First-principles data

With r2SCAN+U, we obtain for BiFe2O6Sb (space group Cmc21, orthorhombic) a shear modulus G of 42 GPa and a Young's modulus of 104 GPa. With r2SCAN+rVV10, we obtain for C7H2F4N2O (space group P21/c, monoclinic) a volume per atom of 10.7 Å3/atom. With PET-OMat-S (machine-learned potential), we obtain for CaMgAgY (space group F-43m) (+3.6% uniaxial strain along [110], other dimensions held) a lowest optical-branch frequency at the BZ center (negative for an imaginary mode) of 49.11 cm^-1. With r2SCAN, we obtain for Ge12Pt4Sr (space group Im-3, cubic) an incompressibility of 111 GPa. With r2SCAN, we obtain for CIrV2 (space group P63/mmc, hexagonal) (remark: metallic, and in good metals electrons carry most of the heat) a bulk modulus divided by modulus of rigidity of 1.83, a longitudinal speed of sound of 6.73 km/s, a S-wave velocity V_S of 3.78 km/s, a mean acoustic wave velocity of 4.21 km/s, a Θ_D of 557 K and a κ_L,min of 1.6 W/m-K. With PBE+D3, we obtain for cubic GaSe8V4 a volume per atom of 19.6 Å3/atom. Experimentally, it has a volume of 20.02 Å³/atom (diffraction). With r2SCAN+rVV10, we obtain for CdNa2STe (space group P3m1, trigonal) a ΔE(VB1–VB2) of 0.00 eV. Calculations on the Cl7Cs2Nb3O5(100) surface (space group C2/c, monoclinic) (top layer Cs, then 3 Cl, from the bulk band edges) with HSE06 yield a surface electron affinity (EA) of 3.69 eV. With r2SCAN+rVV10 with HSE06 band edges, we obtain for PtSb(10-10) on top of YInO3(11-20) (remark: this method failed a lab check: a barrier's change between two metals on one substrate) an electron Schottky barrier of 0.48 eV and a hole Schottky barrier of 3.09 eV. With r2SCAN, we obtain for CaRuIn4 (space group Cmcm) a mean Bader charge on calcium atoms of 1.38 e, a mean Bader charge on ruthenium atoms of -1.04 e and a mean Bader charge on indium atoms of -0.09 e. Calculations on Zn3Al2Se6 (space group R3) (at 300 K) with r2SCAN yield an a-axis lattice thermal conductivity of 6.4 W/m-K, a LTC along the b-axis of 6.4 W/m-K and a κ_L,c of 7.0 W/m-K. With r2SCAN+rVV10, we obtain for AgBa4Te3 (space group Pmmm, orthorhombic) a first-neighbor distance r(Ag–Ba) of 3.48 angstrom and a first-neighbor distance r(Ba–Te) of 3.48 angstrom. Calculations on BAs(110) with a Zr5Si3 overlayer with r2SCAN with HSE06 band edges (remark: this method failed a lab check: a barrier's change between two contacts on one III–V crystal; this method failed a lab check: a barrier's change between two nitrides or other such compounds on Si or Ge) yield an electron Schottky barrier of 1.27 eV and a hole Schottky barrier of 0.486 eV. With r2SCAN + spin-orbit coupling, we obtain for BaSr3Sn2 (space group Pmc21) (remark: The undoped crystal's own electrons and holes change the coefficient by 10 μV/K or more up to 10¹⁹ per cm³ at 600 K and up to 10²⁰ at 900 K, and the second set's often at heavier doping and lower temperature too. Those values, of which some even have their sign reversed, hang on the gap, and on giving electrons and holes the same relaxation time. r2SCAN usually makes a gap too narrow) an intrinsic Seebeck coefficient at 300 K of -307 uV/K, an intrinsic Seebeck coefficient at 600 K of -221 uV/K and an intrinsic Seebeck coefficient at 900 K of -195 uV/K. Calculations on PtTa4Zr9 (space group P63/mmc, hexagonal) with r2SCAN yield a computed band gap of 0.00 eV. Calculations on MgOZr3 (space group Pm-3m, cubic) with HSE06 yield an E_form of -1.04 eV/atom. With r2SCAN, we obtain for Ba2Mg4Sr3 (space group P-3m1, trigonal) a volume per atom of 41.5 Å3/atom. With MS2, we obtain for SSe5Zn6 (space group P31m, trigonal) a hole effective mass m_h* harmonically averaged over directions of 0.344 m_0. Calculations on CoO6ReSr2 (space group R-3, rhombohedral) with r2SCAN+U yield a Sr 4d contribution to N(E_F) in states per eV per Sr atom of 0.027, a Co 3d contribution to N(E_F) in states per eV per Co atom of 0.036, a Re 5d contribution to N(E_F) in states per eV per Re atom of 0.58 and an O 2p contribution to N(E_F) in states per eV per O atom of 0.060. With r2SCAN + spin-orbit coupling, we obtain for Cu2InO4Sc (space group P-3m1, trigonal) a spin-splitting energy ΔE (VB) of 0.00 meV, a valence-band spin-splitting coefficient α of 0.00 eV Å, a SOC-induced conduction-band spin splitting of 0.00 meV and a conduction-band spin-splitting coefficient α of 0.00 eV Å. With GW (G0W0@r2SCAN), we obtain for Ba6F25In4NO (space group Pm, monoclinic) (start: r²SCAN) a computed band gap of 4.99 eV. With r2SCAN+rVV10, we obtain for AsCaClZn (space group R-3m, rhombohedral) a density of states effective mass for electrons of 0.52 m_0, a CB effective density of states at 300 K of 9.3e+18 per cm³, a CB1–CB2 separation of 1.01 eV, a hole effective mass of 0.71 m_0, a hole DOS effective mass of 2.0 m_0 and a hole effective density of states (Nv) at 300 K of 7e+19 per cm³. With SOGGA11, we obtain for AlAs2Ga2N (space group I-4m2, tetragonal) (at 2.5 GPa) a lowest optical-branch frequency at the BZ center (negative for an imaginary mode) of 44.49 cm^-1. With r2SCAN, we obtain for LiTlUS3 (space group Cmcm) a hole effective mass along the a axis of 3.3 m_0, a hole eff. mass (c direction) of 6.6 m_0 and a m*_h,b of 15 m_0. With r2SCAN+rVV10, we obtain for Cu(IO3)2·2H2O (space group P21/c) an absolute value of eQV_zz/h at the iodine nucleus of 916 MHz and a highest I NQR frequency of 274 MHz. With r2SCAN, we obtain for sodium bromite (NaBrO2) (space group P21/c, monoclinic) a stiffness matrix element C46 of -1.2 GPa. With r2SCAN, we obtain for Ga3Mg3Pd2Rh (space group P-62m, hexagonal) (remark: metallic, and in good metals electrons carry most of the heat) a bulk modulus divided by modulus of rigidity of 2.70, a longitudinal speed of sound of 4.70 km/s, a S-wave velocity V_S of 2.34 km/s, a mean acoustic wave velocity of 2.63 km/s, a Θ_D of 310 K and a κ_L,min of 0.82 W/m-K. Calculations on Al on the Zn site (AlZn) in MoO6TeZn (space group P21212, orthorhombic) (in the growth that favours it most) with r2SCAN+rVV10 with HSE06 band edges (remark: further charges may be stable) yield a ΔE_f(q = +1) with the Fermi energy at the VBM of -1.94 eV and a ΔE_f(q = 0) with the Fermi energy at the VBM of 1.26 eV. With r2SCAN, we obtain for Al4Au4Ca (space group P42/nmc, tetragonal) a L* value of 84, a color coordinate a* of 1, a b* value of 5 and a chroma (C*_ab) of 5. With PBEsol, we obtain for CaIr2In7 (space group I4/mmm) an E_form of -0.25 eV/atom. Calculations on Sc5Te4 (space group I4/m, tetragonal) with PBEsol yield an E_form of -1.05 eV/atom. Calculations on B4Mo3Ti3 (space group Amm2, orthorhombic) with r2SCAN yield an ε″ (interband, 0.5 eV) of 49, an ε″ (interband, 0.75 eV) of 26, an ε″ (interband, 1 eV) of 28, an ε″ (interband, 1.25 eV) of 32, an ε″ (interband, 1.5 eV) of 27 and an ε″ (interband, 2 eV) of 28.